Simulation summary

crystal  symmetry  system  theory  V/N [Å^3/atom]  measured
SrHgBiSb (strontium mercury bismuth antimonide)  I4/mmm, tetragonal  -  r²SCAN+rVV10  29.8  -
NaSr2GdO4 (sodium strontium gadolinium oxide)  Cmmm, orthorhombic  -  r2SCAN  16.0  -
CaZn2Sb2  P-3m1  -1.5% biaxial strain in the (0001) plane  r²SCAN+D4  24.6  unstrained CaZn2Sb2 (P-3m1): volume = 25.50 Å³/atom (diffraction)
S2O2Cl5  R3, rhombohedral  -  r²SCAN+rVV10  24.1  -
TiNb2CN2  I4/mmm  -  r2SCAN  10.6  -
CdLiPS4  I-4, tetragonal  -  PBEsol  22.9  -
PdSb6P  R-3m, rhombohedral  -  LDA  24.0  -
TlGeBr2Cl  Cm, monoclinic  -  r²SCAN+rVV10  32.3  -
Mn2GeP  P-6m2  -  r2SCAN  15.2  -
CsLi2As  R-3m  -  r²SCANh  27.4  -
IrSBr  R-3, rhombohedral  -  r²SCAN+rVV10  19.9  -
zinc bromide (ZnBr2)  R-3m, rhombohedral  -  r²SCAN+D3(BJ)  24.9  ZnBr2 (I41/acd): volume = 29.42 Å³/atom (diffraction)
CrV2O4 (chromium vanadium oxide)  I41md, tetragonal  -  r2SCAN  9.7  -
Cs-Pb-Bi compound Cs3Pb3Bi  P-1, triclinic  -  r2SCAN  51.2  -
Bi4SiTe5  I4/m  -  r2SCAN  32.0  -
MnLi4O4F  I-4, tetragonal  -  r²SCAN+rVV10  10.1  -